crystal; space group; case; theory; remark; result; expt.
KSc2F7; Cmmm; -; r2SCAN meta-GGA; -; "modulus of rigidity 38 GPa; Young's modulus of elasticity 99 GPa"; -
AlGa3O6; No. 146; under biaxial strain of -1.5% in the (0001) plane; HSE06@PBE; -; calculated energy gap 4.91 eV; Al0.5Ga1.5O3 (alloy, monoclinic beta, C2/m): band gap = 5.15 eV (film, XPS energy loss onset)
NiPtF6; No. 163; -; GGA-PBE; -; net spin moment 0.25 μB per atom; NiPtF6 (LiSbF6 type, R-3): saturation moment per atom = 0.136 μB (4.2 K, magnetization vs 1/H)
AgNO3; No. 11; -; r2SCAN meta-GGA; -; ΔH_f -0.29 eV per atom; AgNO3 (Pbca): formation enthalpy = -124.39 kJ/mol (298.15 K)
B1 CdTe; -; -; DFT-LDA; -; volume 26.6 Å^3/atom; CdTe (F-43m): volume = 34.01 Å³/atom (diffraction)
Na3TaSe4; No. 217; -; HSE06 hybrid DFT; -; calculated energy gap 2.44 eV; -
Hf; No. 225; -; optB88-vdW; -; K_0 107 GPa; Hf (phase not stated): bulk modulus = 109 GPa (298 K, isothermal)
RuNiSi4; No. 123; -; MACE-MPA-0 (machine-learned potential); doubtful: it relaxed to a cell whose proportions differ from the given one's by over 8%; "C44 39.35 GPa; Poisson's ratio (Hill) 0.423; isotropic aggregate V_P 6.230 km/s; transverse sound velocity v_t of the polycrystalline aggregate 2.269 km/s; Debye temperature from elastic wave velocities 315.7 K"; -